Ba2PdIn in R3m, no. 160 by r2SCAN+rVV10 => volume 41 Å³ per atom
ZrCd in P4/nmm, no. 129 by DFT-r2SCAN => volume 22 Å³ per atom
VCr3B2 in Fmm2, no. 42 by rVV10 => volume 10 Å³ per atom
CdHgZn2Se4 in Cm, no. 8, +2% uniaxial strain along [100] by DFT-PBEsol => volume 25 Å³ per atom
LaGaAl in C2/m by DFT-PBEsol => volume 23 Å³ per atom
Ag2ZnSnS4 in I-42m, no. 121 by DFT (LDA) => volume 21 Å³ per atom
Ca2BiInS5 in Cmc2_1, no. 36 by DFT-r2SCAN => volume 24 Å³ per atom
HfMn2Cu in P4/mmm, no. 123 by DFT-PBEsol => volume 14 Å³ per atom
PdPt2Bi2 in R-3m, no. 166, -2% biaxial strain in the (0001) plane by r2SCAN+SOC => volume 21 Å³ per atom
FrNdCdSe3 in Cmcm, no. 63 by r2SCAN+rVV10 => volume 33 Å³ per atom
Ga2AlSbTe3 in Cm, no. 8 by SG4 => volume 30 Å³ per atom
perovskite LaRhO3 by optB86b-vdW => volume 13 Å³ per atom [measured: volume = 12.43 Å³/atom (294 K, diffraction)]
BaSBr in Immm by PET-OMAD-S+D3(BJ) (machine-learned potential) => volume 32 Å³ per atom
Pt9CuIn2 in P4/mmm, no. 123 by DFT-r2SCAN => volume 16 Å³ per atom
Ti3GeO8 in C222, no. 21 by DFT-HSE06 => volume 11 Å³ per atom
La2PdAu3Zn4 in P-4m2 by DFT-r2SCAN => volume 20 Å³ per atom
SrNaN in I4mm by r2SCANh => volume 17 Å³ per atom
Sc10SbAs7Se2 in Pm, no. 6 by DFT-r2SCAN => volume 21 Å³ per atom
Rh4Zn3Al in I4/mmm, no. 139 by DFT-r2SCAN => volume 13 Å³ per atom
BaLaMnH6 in F-43m, no. 216 by DFT-r2SCAN => volume 12 Å³ per atom
Ir2InSb in P-6m2 by DFT-r2SCAN => volume 19 Å³ per atom
TaW2MoN4 in Amm2 by DFT-HSE06 => volume 10 Å³ per atom
Cu2Sn in Fm-3m, no. 225 by DFT-HSE06 => volume 18 Å³ per atom
NaMgAlCl6 in P-31c, no. 163 by DFT-r2SCAN => volume 23 Å³ per atom